DFT results

crystal  symmetry  system  method  remark  result  experiment
HfZrNi4B4  P4/mmm  no spin  r²SCAN  -  bulk modulus K 250 GPa  -
H$_{12}$MoN$_{4}$O$_{4}$Pd  I4$_{1}$/amd, tetragonal  -  r²SCAN+rVV10  -  Pd 4d orbital occupancy per atom 8.7; centroid of the occupied Pd 4d PDOS (E$_{VBM}$ = 0) -1.01 eV; Mo 4d orbital occupancy per atom 3.5; centroid of the occupied Mo 4d PDOS (E$_{VBM}$ = 0) -3.97 eV; O 2p orbital occupancy per atom 4.8; centroid of the occupied O 2p PDOS (E$_{VBM}$ = 0) -2.36 eV  -
CuLaOTe  P4/nmm, tetragonal  r2SCAN-optimized structure  PBE0  -  theoretical minimum direct band gap 2.87 eV  band gap = 2.4 eV (powder, optical measurement)
S$_{2}$SeY$_{2}$  Immm, orthorhombic  -  LDA  -  lowest optical-branch frequency at the BZ center (negative for an imaginary mode) 57.42 cm^-1  -
Rb3FeS3  P21/c  -  r²SCAN+rVV10  -  total magnetic moment per atom 0.00 Bohr magnetons per atom  -
MoS$_{2}$Te$_{2}$Zr  P$\bar{6}$m2, hexagonal  -  PBEsol+DMFT  -  maximum long-time d-shell magnetic moment in the paramagnetic phase 0.135 μB; largest instantaneous d-shell magnetic moment 1.792 μB; quasiparticle mass enhancement factor m*/m$_{b}$ 1.046  -
In3GaO6  R3  -  r²SCAN+rVV10  -  bulk modulus K 190 GPa  -
zinc indium gallium oxide (ZnInGaO$_{4}$)  Cmcm, orthorhombic  -  r²SCAN  -  shear modulus G 61.2 GPa; Young modulus 164 GPa; Poisson's coefficient ν 0.34; theoretical density 6.25 g/cm^3; inverse volume compressibility 165 GPa; A^U 1.3  ZnInGaO4 (R-3m): density = 6.1 g/cm³ (single crystal, epitaxial film, X-ray reflectivity)
Th-Hg compound ThHg$_{2}$  P6$_{3}$/mmc, hexagonal  -  r²SCAN  -  unscreened Drude plasma energy 1.79 eV; minimum unscreened plasma energy over polarizations 1.45 eV; lowest volume plasmon energy E$_{p}$ 11.94 eV; localized surface plasmon resonance quality factor −ε$_{1}$/ε$_{2}$ at 633 nm 0.21; solar energy absorption of an opaque layer 41 %; visible transmittance T$_{vis}$ at a film thickness of 10 nm 21 %  -
AsBiGa$_{2}$  I$\bar{4}$2d, tetragonal  -  PET-OMAD-S (machine-learned potential)  -  lowest optical-branch frequency at the BZ center (negative for an imaginary mode) 43.74 cm^-1; mean phonon thermal conductivity κ$_{ph}$ at a temperature of 300 K 7.095 W/(m·K); in-plane (⊥ c) lattice thermal conductivity at 300 K 7.306 W/(m·K); κ$_{L}$,c(300 K) 6.672 W/(m·K); κ$_{l}$,avg (300 K, no isotope scattering) 7.117 W/(m·K)  -
zinc oxide (ZnO)  P6$_{3}$mc, hexagonal  conduction-band electrons  HSE06 with spin–orbit coupling  -  thermopower at 600 K for a doping level of 1e+19 cm⁻³ -215 μV/K; thermopower at 600 K for a doping level of 1e+20 cm⁻³ -75 μV/K  -
Ca-La-In compound CaLaIn$_{2}$  P4/mmm, tetragonal  -  r²SCAN  -  In 5p orbital occupancy per atom 2.3; occupied In 5p band centre relative to E$_{F}$ -1.54 eV  -
Ca-Ga-Al compound CaGa$_{2}$Al$_{2}$  I4/mmm, tetragonal  -  r²SCAN  -  Ga 4s orbital occupancy per atom 1.1; occupied Ga 4s band centre relative to E$_{F}$ -7.32 eV; Ga 4p orbital occupancy per atom 2.7; occupied Ga 4p band centre relative to E$_{F}$ -3.39 eV; Al 3p orbital occupancy per atom 2.1; occupied Al 3p band centre relative to E$_{F}$ -4.20 eV  -
La-Co-Ag compound La$_{8}$CoAg$_{2}$  C2/m, monoclinic  -  r²SCAN  -  ΔE$_{f}$ -0.07 eV/atom  -
strontium silicide (Sr$_{5}$Si$_{3}$)  I4/mcm, tetragonal  (112) surface, terminated by Sr over 2 Sr  r²SCAN  -  work function 2.27 eV  -
Ta2Nb5  R-3m  (10-11) surface, 7.9 Å film  HSE06  -  work function 3.79 eV  -
plutonium tin antimonide (PuSn$_{2}$Sb)  P4/mmm, tetragonal  -  r²SCAN+rVV10  -  total magnetic moment per atom 0.00 Bohr magnetons per atom  -
SrRuSbO6  P312  at 300 K  r²SCAN  -  cubic force at classical thermal amplitudes (% of harmonic) 14; four-phonon scattering as a percentage of all scattering of heat-carrying phonons 5; percentage contribution of tunneling to thermal conductivity 2  -
sodium calcium phosphide (NaCaP)  P$\bar{6}$2m, hexagonal  -  PBEsol  -  lowest optical-branch frequency at the BZ center (negative for an imaginary mode) 130.6 cm^-1  -
Nb-Co-Ni-Al compound NbCoNiAl  F$\bar{4}$3m, cubic  neutral point defect V$_\text{Nb}$, 32-atom supercell, elemental reference states  r²SCAN  doubtful  ΔE$_{f}$ 2.15 eV  -
barium calcium arsenide (BaCa$_{5}$As$_{4}$)  C2/m, monoclinic  -  r²SCAN+rVV10  -  shortest Ca–As distance 2.83 Å; shortest Ba–As distance 3.24 Å  -
BrH$_{2}$I$_{3}$Pr$_{2}$  P3m1, trigonal  -  r²SCAN+rVV10  4f levels left out  ΔE$_{hull}$ 3 meV atom⁻¹; theoretical density 5.54 g/cm^3; formation energy per atom including spin-orbit coupling -1.506 eV/atom  -
yttrium tungsten boride (YWB$_{4}$)  Pbam, orthorhombic  point defect C$_\text{B}$, 4h site at (0.13, 0.97, 0.5), under the most favorable growth conditions for the defect  r²SCAN with HSE06 band edges  -  charge-state +1 formation energy (E$_{F}$ at the VB maximum) 0.62 eV; charge-state 0 formation energy (E$_{F}$ at the VB maximum) 1.03 eV  -
titanium molybdenum boride (TiMo$_{3}$B$_{4}$)  Amm2, orthorhombic  -  r²SCAN  -  d$_{NN}$(B–B) 1.82 Å; shortest Mo–B distance 2.32 Å; shortest Ti–B distance 2.32 Å  -
Rb2Mn3Br8  R-3m  -  r²SCAN+U+rVV10 shifted to the HSE06 gap  -  refractive index n (λ → ∞) 1.78; optical dielectric constant 3.15; n at 589 nm 1.81; long-wavelength birefringence 0.010; Δn at 589 nm 0.012; Abbe's number 32  -
La-Y-In compound La$_{2}$YIn  P4/mmm, tetragonal  -  r²SCAN  -  volume-normalized absorption cross section of a small nanosphere in water (400–700 nm) 19 μm²/μm³; volume-normalized absorption cross section of a small nanosphere in water (700–1350 nm) 3.9 μm²/μm³  -
Sr2Ag5Zn2  P4/mmm  -  r²SCAN  -  ΔE$_{f}$ -0.14 eV/atom  -
As$_{2}$HgO$_{6}$  P$\bar{3}$1m, trigonal  -  r²SCAN  -  O 2p orbital occupancy per atom 5.0; centroid of the occupied O 2p PDOS (E$_{VBM}$ = 0) -2.97 eV  -
gadolinium molybdenum oxide (Gd$_{2}$MoO$_{2}$)  I4/mmm, tetragonal  -  SevenNet-0 (machine-learned potential)  -  volume 20.4 Å^3/atom  -
CsKMg$_{4}$P$_{4}$Rb$_{2}$  I4mm, tetragonal  ε$_{biax}$ = +2% in the (100) plane, all other strains zero  PBEsol  -  lowest optical-branch frequency at the BZ center (negative for an imaginary mode) 58.55 cm^-1; relative permittivity ε$_{r}$ (electronic contribution, averaged over directions) 6.392; long-wavelength index of refraction (isotropic average) 2.528  -
MgRhZn4  Pmma  -  r²SCAN  -  real dielectric function ε$_{1}$(633 nm) -7.8; imaginary permittivity ε″ at 633 nm 15  -
Ca2NiWO6  P21/c  (010) surface, ending in O over O  r²SCAN+U  -  offset of occupied surface levels above the VB edge 0.34 eV; bulk CBM minus lowest unoccupied surface-state energy 0.43 eV; direction-averaged surface stress (tensile positive) 0.2 N/m  -